DFT results

Task: estimate the HSE06 result for SmAlGe [I4_1md, #109].
Answer: Seebeck tensor component Saa at room temperature without doping -1 μV/K, Seebeck tensor component Saa at 600 K without doping 5 μV/K, Seebeck tensor component Saa at 900 K without doping 6 μV/K, Seebeck coefficient along c at zero doping and T = 300 K -5 μV/K, Seebeck coefficient along c at zero doping and T = 600 K 16 μV/K and Seebeck coefficient along c at zero doping and T = 900 K 18 μV/K

Measurements on HgS (P3221) find a highest zone-centre phonon of 347.6 cm⁻¹ (cinnabar, powder, Raman spectroscopy).
Q: What does r²SCAN+rVV10 give for cinnabar (HgS) (remark: without LO-TO splitting)?
A: The top zone-centre optical mode is 339 1/cm.